First-principles data

With BEEF-vdW, we obtain for ordered Hg0.75Mg0.25S in Amm2 a cell volume per atom of 26.6 A^3/atom. With DFT-r2SCAN, we obtain for CmIO5 in C2/c a cell volume per atom of 14.6 A^3/atom. Calculations on AgGaSe2 in P-4m2 with LC-ωPBE yield a cell volume per atom of 23.9 A^3/atom. As measured, AgGaSe2 (I-42d) has a volume of 24.42 Å³/atom (diffraction). Calculations on InTaO4 in Cmmm (biaxially strained by +4.5% in the (001) plane) with SCAN+rVV10 yield a cell volume per atom of 13.1 A^3/atom. In the lab, unstrained InTaO4 (P2/c) shows a volume of 11.98 Å³/atom (diffraction). Calculations on Ti2NiPd in P4mm with EAM (force field) (remark: doubtful: it relaxed to a cell whose proportions differ from the given one's by over 8%) yield a cell volume per atom of 15.5 A^3/atom. Calculations on a random solid solution of Pb0.75Mn0.25S in Fm-3m with r²SCAN+rVV10 yield a cell volume per atom of 24.1 A^3/atom. With r²SCAN+rVV10, we obtain for GaAlN2 in Pna21 a cell volume per atom of 10.8 A^3/atom. With r²SCANh, we obtain for Sr7Mo4O19 in C2/m a cell volume per atom of 13.1 A^3/atom. Calculations on Ba2Sc2Sb2As in I4/mmm with r²SCAN+rVV10 yield a cell volume per atom of 32.0 A^3/atom. With DFT-r2SCAN, we obtain for Pd6CuAu2Zn3 in Cmmm (at 10 GPa) a cell volume per atom of 13.9 A^3/atom. Calculations on NaLi2Ti8Ga9 in P4/nmm with r²SCAN+rVV10 yield a cell volume per atom of 16.8 A^3/atom. With DFT-r2SCAN, we obtain for Pr3HfSb5 in P63/mcm a cell volume per atom of 28.1 A^3/atom. With DFT-r2SCAN, we obtain for YCuAu in Cmcm a cell volume per atom of 19.6 A^3/atom. With vdW-DF, we obtain for MgAgAl4 in C2/m (biaxially strained by +0.8% in the (001) plane) a cell volume per atom of 18.6 A^3/atom. Calculations on Ba2IrGa in R3m with r²SCAN+rVV10 yield a cell volume per atom of 36.2 A^3/atom. With DFT (LDA), we obtain for Sc2HfN2 in R-3m a cell volume per atom of 13.5 A^3/atom. With DFT-HSE06, we obtain for YWO4Br in P-1 a cell volume per atom of 18.1 A^3/atom. Calculations on Ce(AsO4)Cl in C2/m with DFT-r2SCAN yield a cell volume per atom of 16.4 A^3/atom. Calculations on NbPt3 in Pm-3m with r²SCAN-L yield a cell volume per atom of 16.0 A^3/atom. In experiments on NbPt3 (P21/m), the volume is 15.35 Å³/atom (diffraction). Calculations on Ta3CoB4 in P-6m2 with DFT-r2SCAN yield a cell volume per atom of 11.1 A^3/atom. Calculations on a random solid solution of CuRh2SSe3 in Fd-3m with DFT-r2SCAN yield a cell volume per atom of 18.8 A^3/atom. Calculations on Sn4SbTe3 in I4/mmm with r²SCAN+rVV10 yield a cell volume per atom of 30.6 A^3/atom. Calculations on TlLaI in P-3m1 with r²SCAN+rVV10 yield a cell volume per atom of 36.9 A^3/atom. Calculations on MnSn2 in I4/mcm with DFT-r2SCAN (remark: doubtful) yield a cell volume per atom of 21.5 A^3/atom. Experimentally, it has a volume of 19.94 Å³/atom (157 K, diffraction). Calculations on ordered CdSe0.5Te0.5 in R3m (-1% [0001] uniaxial strain) with CHGNet 0.3.0+D3(BJ) (machine-learned potential) yield a cell volume per atom of 31.4 A^3/atom. Calculations on MgSiO3 post-perovskite (biaxially strained by -1% in the (001) plane) with DFT-r2SCAN yield a cell volume per atom of 8.0 A^3/atom. Experiment gives unstrained MgSiO3 (Pbca) a volume of 10.43 Å³/atom (diffraction). With r²SCAN+U, we obtain for CaScCr2O8 in I-4m2 a cell volume per atom of 12.4 A^3/atom. With WC, we obtain for FeCoGa in I4mm a cell volume per atom of 11.7 A^3/atom. Calculations on ZrNbMoP3 in R3 with DFT-r2SCAN yield a cell volume per atom of 16.3 A^3/atom. With DFT-r2SCAN, we obtain for SrSO in Imm2 a cell volume per atom of 21.1 A^3/atom. Calculations on K3Li2TlF9 in P-3m1 with DFT-r2SCAN yield a cell volume per atom of 13.9 A^3/atom. Calculations on BaAu2SiTe4 in I222 with r²SCAN+rVV10 yield a cell volume per atom of 32.4 A^3/atom.